Computed values

We ran PBE+D3(BJ) on a two-dimensional structure of BiSb5Se3Te6 [Cm] (2-layer) and found that its cleavage energy E_cl is 0.43 J/m^2. When Li2MoO4 [C2/c] is calculated with DFT (r2SCAN), the mean atomic volume is 14.1 A^3/atom. As measured, Li2MoO4 (R-3) has a volume of 13.49 Å³/atom (150 K, diffraction).